According to r2SCAN+rVV10 with HSE06 band edges, Se incorporated on the P sublattice in cubic In4AsP3 [P-43m, no. 215] (growth conditions most conducive to defect formation) (remark: further charges may be stable) has a formation energy with Fermi level at valence band top (charge +1) of -0.75 eV and a formation energy with Fermi level at valence band top (charge 0) of 0.39 eV.
According to r2SCAN meta-GGA, dizirconium silicide on AlGaN2(0001) has an interface energy of -0.07 J/m².
At the r2SCAN meta-GGA level, La2Rh5InB2 [P4/mbm] shows a field gradient Vzz (La) of 29.0 ×10²¹ V/m², a field gradient's asymmetry (La) of 0.20, a quadrupole coupling size (La) of 144 MHz, a highest NQR line (La) of 30.8 MHz, a field gradient Vzz (In) of 10.7 ×10²¹ V/m² and a field gradient's asymmetry (In) of 0.00.
At the r2SCAN meta-GGA level, tetragonal Fe3Rh4Ge (iron rhodium germanide) [P4/mmm, no. 123] shows a unscreened plasma energy of free electrons of 3.35 eV, a least unscreened plasma energy over polarisations of 2.42 eV, a lowest plasmon of 17.68 eV, a sunlight absorbed by an opaque piece of 38 %, a daylight through a 10 nm film of 12 % and a width of hyperbolic range of 0.04 eV.
According to optB88-vdW, monoclinic CuCdSr4P2As2 [Pm, no. 6] (remark: doubtful: it includes the strain energy of another functional's geometry) has a formation energy of -0.88 eV per atom.
At the r2SCAN+rVV10 with HSE06 band edges level, tetragonal bismuth oxytelluride (103)/cubic titanium nickel tin (110) shows a valence offset (film less substrate) of 0.01 eV.
According to r2SCAN+U, CuNi2IrO6 [P1] has a magnetisation of 0.23 T.
According to DFT (PBEsol), tetragonal YBa2Ag3O6 (yttrium barium silver oxide) [P4/mmm, no. 123] (remark: doubtful) has a density of states within about 0.4 eV of the Fermi level of 0.113 states/eV per atom.
At the r2SCAN meta-GGA level, monoclinic Ac5Sn2O12 (actinium tin oxide) [C2/m, no. 12] shows a states at the Fermi level per eV per atom of its element (Ac 6d) of 0.039, a states at the Fermi level per eV per atom of its element (Ac 5f) of 0.075, a states at the Fermi level per eV per atom of its element (Sn 5s) of 0.001, a states at the Fermi level per eV per atom of its element (Sn 5p) of 0.005 and a states at the Fermi level per eV per atom of its element (O 2p) of 0.76.
According to DFT-LDA, Cd4MgZnSe5Te [Cm] (-3% biaxial strain in the (001) plane) has a volume of 26.5 Å³ per atom.
According to r2SCAN meta-GGA, monoclinic V-Ni-Pt compound VNi6Pt2 [C2/m, no. 12] has an elastic constant (C46) of -2.8 GPa.
According to r2SCAN+rVV10, amorphous Si70B25Zr5 oxide (remark: a learned potential made the glass) has a harmonic heat capacity (100 K) of 0.270 J/(g K), a harmonic heat capacity (150 K) of 0.413 J/(g K), a harmonic heat capacity (200 K) of 0.536 J/(g K), a harmonic heat capacity (250 K) of 0.640 J/(g K), a harmonic heat capacity (300 K) of 0.729 J/(g K) and a harmonic heat capacity (400 K) of 0.869 J/(g K).
According to r2SCAN meta-GGA, YAgSe2 [P212121] has an electron Frohlich coupling of 1.65, an electron polaron binding of 44 meV, an electron polaron mass of 1.4 m_e, a hole Frohlich coupling of 1.24, a hole polaron binding of 33 meV and a hole polaron mass of 0.71 m_e.
According to r2SCAN meta-GGA, trigonal Nb-W-Fe compound Nb3WFe8 [P3m1, no. 156] has an electrons per atom (filled shells, Nb 4d) of 4.4, a band centre from the Fermi level (filled shells, Nb 4d) of -2.39 eV, an electrons per atom (filled shells, W 5d) of 5.1, a band centre from the Fermi level (filled shells, W 5d) of -2.21 eV, an electrons per atom (filled shells, Fe 3d) of 6.7 and a band centre from the Fermi level (filled shells, Fe 3d) of -2.69 eV.
According to r2SCAN+rVV10, orthorhombic Sr11InSb9 (strontium indium antimonide) [Iba2, no. 45] has an electron mass (along b) of 0.96 m_e, an electron mass (along c) of 1.7 m_e and an electron mass (along a) of 5.0 m_e.
According to r2SCAN meta-GGA, orthorhombic V-Ni-Ga compound V2Ni3Ga [Cmmm, no. 65] has an elastic constant (C44) of 119 GPa, an elastic constant (C55) of 117 GPa and an elastic constant (C66) of 131 GPa.
At the r2SCAN+rVV10 level, a tetragonal TiAlN2(001) [rock salt (100)]/tetragonal SrTiN2(001) stack shows a shortest distance across of 1.90 Å and an interface dipole of 1.05 eV.
At the r2SCAN+U level, Co2FeO4 [Imma] (at 600 K) shows a cubic forces at classical thermal displacements percent of harmonic of 23, a four phonon percent of heat carrying phonons scattering of 7 and a tunnelling percent of conductivity of 4.
According to r2SCAN+rVV10, amorphous Si60Mg40 oxynitride with 44% N (remark: a learned potential made the glass) has a density of 2.831 g/cm³, a Young's modulus of 141.216 GPa, a mean coordination of the cations of 4.266, a mean bond length of 1.859 Å and a formation energy of -2.120 eV/atom.
At the r2SCAN+U level, TbNiNpO6 [P-31c] shows a volume of 13.2 Å³ per atom.
At the HSE06 hybrid DFT level, rhombohedral Cu2FeSn3S8 (copper iron tin sulfide) [R-3m, no. 166] shows a computed band gap of 1.13 eV.
At the r2SCAN meta-GGA level, tetragonal Sr-Ni-Au compound SrNi4Au8 [I4/mmm, no. 139] shows a net magnetic moment of 0.00 μB per atom.
At the r2SCAN meta-GGA level, monoclinic Sc-Mg-In compound Sc3MgIn2 [C2/m, no. 12] shows a states at the Fermi level of 0.69 per eV per atom.
At the PET-OMat-S (machine-learned potential) level, rhombohedral TiMnO3 (titanium manganese oxide) [R3c, no. 161] shows a volume of 11.1 Å³ per atom. When TiMnO3 (R-3) is measured, the volume is 10.89 Å³/atom (diffraction).